1. SrTiO3 (strontium titanate) (R-3, No. 148): r²SCAN (remark: has imaginary modes; without LO-TO splitting) highest optical phonon frequency at Γ 701 cm-1; vs experiment: SrTiO3 (cubic perovskite, Pm-3m): highest zone-centre phonon = 546 cm⁻¹ (earlier experimental reports)
2. Th2H2TeSe2 (R-3m, No. 166): r2SCAN+rVV10 mh (∥ ab) 0.94 m₀, hole mass parallel to the c-axis 2.1 m₀
3. BiSrBaAt (R3m, No. 160): r2SCAN+rVV10 average electron effective mass 0.38 m₀
4. UKSe4 (C2/m, No. 12): HSE06 computed band gap Eg 1.41 eV